MS1 run on Ba2ZnGe [Fm-3m], on the lattice of Ba2ZnSn finished: density of states within about 0.2 eV of the Fermi level = 0.101 states/eV per atom
DFT (r2SCAN) run on ordered Hg0.5Zn0.5S [Cm] (remark: signs depend on the cell's orientation) finished: second-harmonic coefficient (d11) = 41.5 pm/V, second-harmonic coefficient (d32) = -32.2 pm/V, second-harmonic coefficient (d33) = 27.9 pm/V, second-harmonic coefficient (d13) = -26.7 pm/V, second-harmonic coefficient (d31) = 19.5 pm/V, second-harmonic coefficient (d12) = -19.4 pm/V
DFT (r2SCAN) run on InZr3N2 [P6_3/mmc], (10-12) facet finished: surface energy = 1.65 J/m²
DFT (r2SCAN) run on Hf3NbC2N2 [R-3m] finished: volume = 11.8 Å³ per atom
r2SCAN+rVV10 run on LaMgAuTe3 [P21/m] finished: quadrupole coupling size (Mg) = 1.02 MHz, highest NQR line (Mg) = 0.290 MHz
DFT (r2SCAN) run on Sr2MgAg2 [C2/m] finished: calculated band gap = 0.00 eV
r2SCAN+rVV10 run on C14H10MnN6Ni [C2/m] finished: volume = 11.6 Å³ per atom [expt.: volume 12.48 Å³/atom (153 K, diffraction)]
r2SCAN+rVV10 run on C16H20FNO2 [P1] finished: mean electron effective mass = 8.80 electron masses
hybrid DFT (HSE06) run on Na14Mn2O9 [P-3], (10-10) surface, ending in Na2O over Na2O and Na2O, from the bulk band edges finished: surface ionization energy = 2.90 eV
r2SCAN+rVV10 with HSE06 band edges run on rhombohedral MoS2(0001)/BaMg2As2(10-11) stack finished: valence offset (film less substrate) = -0.927 eV, conduction offset (film less substrate) = -1.09 eV
DFT (r2SCAN) run on largely disordered AlNi on amorphous HfO2 with 4.5 O/nm² between them (remark: a learned potential made the glass) finished: work function of the parted electrode = 4.885 eV
r2SCAN+U run on CuCoFeF6 [P4_2nm], at 300 K finished: lattice thermal conductivity within one 100 nm grain (a) = 2.7 W/(m K), lattice thermal conductivity within one 100 nm grain (b) = 2.7 W/(m K), lattice thermal conductivity within one 100 nm grain (c) = 2.5 W/(m K)
r2SCAN with HSE06 band edges run on CuMg2InS4 [I-42m], Mg antisite on the In site, in the growth that favours it most (remark: further charges may be stable) finished: formation energy with Fermi level in mid gap = 0.45 eV
hybrid DFT (HSE06) run on Cd2HgZnS4 [P-4m2] finished: calculated band gap = 1.78 eV
DFT (PBEsol) run on ZrTiTe3 [P21/m] finished: formation energy = -0.85 eV per atom
hybrid DFT (HSE06) run on zincblende beryllium selenide [F-43m], interstitial Se finished: transition level above valence band (+2/+1) = 0.32 eV, transition level below conduction band (+2/+1) = 3.18 eV, transition level above valence band (+1/0) = 0.54 eV, transition level below conduction band (+1/0) = 2.96 eV
DFT (r2SCAN) run on scandium [R-3m] finished: net magnetic moment = 0.00 μB per atom
r2SCAN+rVV10 run on CsEuS2 [R-3m] finished: bulk over shear modulus = 1.83, longitudinal sound speed = 3.80 km/s, transverse sound speed = 2.14 km/s, mean sound speed = 2.38 km/s, Debye temperature = 227 K, minimum lattice thermal conductivity = 0.46 W/(m K)
DD-RSH-CAM run on SrY2S4 [Cmcm], interstitial H finished: transition level above valence band (+1/-1) = 2.56 eV, transition level below conduction band (+1/-1) = 0.17 eV
DFT (PBEsol) run on Sn2CrTe2F2 [P-4m2], +3% biaxial strain in the (001) plane (remark: not the ground state) finished: volume = 22.7 Å³ per atom
DFT (r2SCAN) run on LaY3Ag4 [P4/mmm] finished: nearest neighbours (Y–Ag) = 3.10 Å, nearest neighbours (La–Ag) = 3.33 Å
r2SCAN+U run on TiNb2O4 [C2/m] (remark: the magnetic order is undecided) finished: largest atomic moment = 0.69 μB, magnetisation = 0.13 T, size of the spin polarisation at Fermi level = 36 %, lead of parallel spins over the best other order = -1 meV per magnetic atom
hybrid DFT (HSE06) run on Ra2AuInO4 [P4/mmm], -0.75% biaxial strain in the (110) plane finished: lattice constant a = 4.211 Å, lattice constant c = 8.502 Å, density = 9.118 g/cm³, mean distance to the nearest neighbour = 2.253 Å, shortest distance from In to its first shell of neighbours = 2.106 Å, longest distance from In to its first shell of neighbours = 2.261 Å
DFT (PBEsol) run on HfTi3Si2C6 [P3m1], +2.4% uniaxial strain along [11-20] (remark: doubtful) finished: hole mass (harmonic mean over directions) = 3.102 m_e